First-principles data

We ran r2SCAN on ZrNiZn<sub>2</sub> in Cmcm and found that its average volume per atom is 15 Å^3/atom.

We ran r2SCAN on CaGeN in P4/nmm and found that its average volume per atom is 16 Å^3/atom.

When Y<sub>3</sub>PdN in Cmcm is calculated with r2SCAN, the average volume per atom is 21 Å^3/atom.

When Ta<sub>4</sub>ReWMnV in Pmm2 is calculated with PET-OMat-S (machine-learned potential), the average volume per atom is 16 Å^3/atom.

We ran PBEsol on Mn2Ga3 in P-3m1 (-2.4% biaxial strain in the (0001) plane) and found that its average volume per atom is 14 Å^3/atom.

When Cu<sub>3</sub>Pd<sub>4</sub>O<sub>12</sub> in Im-3 is calculated with r2SCAN, the average volume per atom is 11 Å^3/atom.

We ran r²SCAN+D3(BJ) on C<sub>8</sub>H<sub>6</sub>Te<sub>2</sub> in P2<sub>1</sub>/c and found that its average volume per atom is 13 Å^3/atom.

When CsMgAlF<sub>6</sub> in Imma is calculated with r2SCAN, the average volume per atom is 14 Å^3/atom.

As measured, BaFe2(P2O7)2 (C2/c) has a volume of 12.44 Å³/atom (298 K, diffraction). When BaFe<sub>2</sub>(P<sub>2</sub>O<sub>7</sub>)<sub>2</sub> in C2/c is calculated with r²SCAN+U, the average volume per atom is 13 Å^3/atom.

We ran BEEF-vdW on Zr3CuAuIn in P4/mmm (1 + 1 superlattice) and found that its average volume per atom is 20 Å^3/atom.

When SrHgSn in P6<sub>3</sub>/mmc is calculated with r²SCAN+rVV10, the average volume per atom is 30 Å^3/atom.

Experiment gives SrAu5 (P6/mmm) a volume of 21.10 Å³/atom (diffraction). When SrAu<sub>5</sub> in F-43m is calculated with HSE12s, the average volume per atom is 21 Å^3/atom.

When Pb<sub>3</sub>SeTe<sub>2</sub> in P-3m1 is calculated with AM05, the average volume per atom is 32 Å^3/atom.

We ran r2SCAN on pyrochlore Cd<sub>2</sub>Ru<sub>2</sub>O<sub>7</sub> and found that its average volume per atom is 12 Å^3/atom.

When Ta<sub>10</sub>C<sub>9</sub> in C2/m is calculated with r2SCAN, the average volume per atom is 12 Å^3/atom.

We ran PBEsol on Lu<sub>5</sub>Zr<sub>2</sub>TiN<sub>8</sub> in C2/m and found that its average volume per atom is 12 Å^3/atom.